| formula | space group | system | theory | remark | result | expt. |
|---|---|---|---|---|---|---|
| L12 trinickel silicide | - | -1.6% uniaxial strain parallel to [111] | DFT (PBEsol) | - | a 3.452 angstrom; density 8.242 g/cm3; nearest-neighbor distance averaged over all atoms 2.425 angstrom; minimum first-shell coordination distance d_min of Ni 2.425 angstrom; distance from Ni to its farthest first-shell neighbor 2.457 angstrom; mean strain normal to the load axis 0.413 % | unstrained Ni3Si (Cu3Au type, Pm-3m): a = 3.507 Å; unstrained Ni3Si (cubic, Pm-3m): density = 7.9 g/cm³ |
| tetragonal B2NP | P-4m2, no. 115 | +1% uniaxial strain parallel to [001] | DFT-LDA | - | energy difference ΔE with respect to the unstrained lattice 1.268 meV atom⁻¹; σ_uniaxial (tensile > 0) 4.712 GPa | - |
| trigonal K5BaH2 | P-3m1, no. 164 | - | r2SCAN+rVV10 | - | site magnetic moment (max.) 0.02 Bohr magnetons; magnetization 0.01 T; unsigned degree of spin polarisation at EF 3 % | - |
| rhombohedral aluminum carbide | - | under 15 GPa pressure | DFT (PBEsol) | without LO-TO splitting | highest Γ-point phonon frequency 938 cm⁻¹ | Al4C3 (R-3m) at ambient pressure: highest zone-centre phonon = 864.4 cm⁻¹ (powder, Raman) |
| hexagonal BaPt2 | P6/mmm, no. 191 | - | DFT (PBE) | - | density 11.06 g/cm3; formation energy with respect to competing phases 21 meV atom⁻¹; cohesive energy Ec 5.07 eV per atom; density of states at the Fermi level 0.16 per eV per atom | - |
| tetragonal CuMnS2 | I-42d, no. 122 | double counting: fixed, kelvin: 600 | PBEsol+DMFT at 600 K with a fixed double counting | - | magnetic-ion contribution to the states at the poorer edge of the DMFT gap (0 if there is no gap or a wide band sets it) 0.0 % | - |
| monoclinic niobium diarsenide | C2/m, no. 12 | - | PET-OMAD-S (machine-learned potential) | - | cell volume per atom 17.8 Å3/atom | volume = 18.01 Å³/atom (295 K, diffraction) |
| tetragonal ScTaC2 | I41/amd, no. 141 | - | r2SCAN meta-GGA | - | density 8.94 g/cm3; formation energy with respect to competing phases 19 meV atom⁻¹; cohesive energy Ec 7.61 eV per atom; density of states at the Fermi level 0.12 per eV per atom | - |
| tetragonal rubidium hexaiodostannate | P4/mnc, no. 128 | - | r2SCAN meta-GGA | - | enthalpy of formation -1.02 eV per atom | - |
| tetragonal TaRuRhAl | P4mm, no. 99 | - | LDA (VWN) | - | electronic DOS in a window of about ±0.2 eV centered on the Fermi energy 0.603 states/eV per atom; mean carrier speed at the Fermi energy 4.320 10⁵ m/s | - |
| paraelectric lead bismuth niobate | - | - | r2SCAN meta-GGA | - | smallest splitting between the lowest and next conduction bands near the conduction band minimum 0.00 eV; minimum energy spacing between the highest and second-highest valence bands near the band edge 0.66 eV | - |
| monoclinic Ce2ZrO6 | P21/m, no. 11 | - | r2SCAN meta-GGA | - | density 6.80 g/cm3; formation energy with respect to competing phases 43 meV atom⁻¹; cohesive energy Ec 7.09 eV per atom | - |
| tetragonal antimony sulfoiodide | I41md, no. 109 | - | r2SCAN meta-GGA | - | net spin moment 0.00 μB per atom | - |
| Ba2Cd(BO3)2 | R-3m | - | r2SCAN, harmonic | - | lowest Γ-point optical phonon frequency (r2SCAN, negative if imaginary) 47 cm⁻¹; r2SCAN wavenumber of the highest optical mode at Γ excluding the non-analytical term 1217 cm⁻¹; lowest r2SCAN vibrational frequency among modes that double the unit cell (negative for an imaginary mode) 39 cm⁻¹; largest imaginary phonon frequency (r2SCAN, given as negative, 0 if none) 0 cm⁻¹; highest phonon frequency calculated with r2SCAN 1328 cm⁻¹; average phonon frequency ⟨ω⟩ calculated with r2SCAN 428 cm⁻¹ | - |
| hexagonal MnRuP | P-62m, no. 189 | - | DFT (PBE) | - | enthalpy of formation -0.48 eV per atom | - |
| xenotime-type lutetium arsenate | - | - | r2SCAN, of the electrons alone, at long wavelengths | - | refractive index n 1.850; birefringence 0.120 | - |
| orthorhombic Mn(OH)Cl | Pnma, no. 62 | - | r2SCAN+U+rVV10 | - | net spin moment 0.00 μB per atom | - |
| Zr2Cu3Al | P63/mmc | - | r2SCAN meta-GGA | - | site magnetic moment (max.) 0.64 Bohr magnetons; magnetization 0.29 T; unsigned degree of spin polarisation at EF 26 %; lowest energy among non-FM spin configurations, referenced to FM 40 meV per magnetic atom | - |
| hexagonal Zr5Si3C | P63/mcm, no. 193 | - | a learned potential, quasi-harmonic to first order, on a structure that the potential relaxed and DFT didn't | - | orientationally averaged coefficient of linear thermal expansion α at 300 K from a machine-learned interatomic potential 7.8 ×10⁻⁶ K⁻¹; thermodynamic Grüneisen parameter at 300 K computed with a machine-learned interatomic potential 1.65; thermal pressure coefficient at 300 K from a machine-learning potential 3.51 MPa/K; a-axis CTE at 300 K (MLIP) 2.4 ×10⁻⁶ K⁻¹; linear thermal expansion coefficient along the b axis at 300 K from a machine-learned potential 2.4 ×10⁻⁶ K⁻¹; coefficient of linear thermal expansion parallel to c at 300 K (machine learning force field) 18.8 ×10⁻⁶ K⁻¹ | - |
| orthorhombic YRhB2 | Pnma, no. 62 | - | r2SCAN meta-GGA | - | density 7.06 g/cm3; formation energy with respect to competing phases -31 meV atom⁻¹; cohesive energy Ec 6.26 eV per atom; density of states at the Fermi level 0.09 per eV per atom | - |
| hexagonal Zr2PtC | P63/mmc, no. 194 | - | r2SCAN meta-GGA | - | net spin moment 0.00 μB per atom | - |
| TaNbN2 | Pmm2 | Se substituting for N (site 2 of 4), 1 in 12 | DFT (PBEsol) | - | a 2.980 angstrom; b-axis length 8.746 angstrom; unit cell dimension c 5.161 angstrom; ⟨d⟩ from the doped site to its 6 NNs 2.386 angstrom; change in cell volume per atom 5.254 % | - |
| cubic LaPrCu2 | Fm-3m, no. 225 | - | a learned potential, harmonic, on a structure that the potential relaxed and DFT didn't | - | frequency of the softest zone-centre optic mode with a machine-learning interatomic potential (negative when imaginary) 75 cm⁻¹; highest zone-centre mode wavenumber from an ML force field neglecting LO/TO splitting 124 cm⁻¹; MLIP-predicted frequency of the softest cell-doubling mode (negative for an unstable mode) -19 cm⁻¹; most negative phonon frequency (MLIP, 0 if no imaginary modes) -19 cm⁻¹; maximum phonon frequency (machine-learning potential) 124 cm⁻¹ | - |
| SrIF | P4/nmm | - | r2SCAN+rVV10 | - | STH binding energy 0.38 eV; self-trapped hole level depth 1.73 eV | - |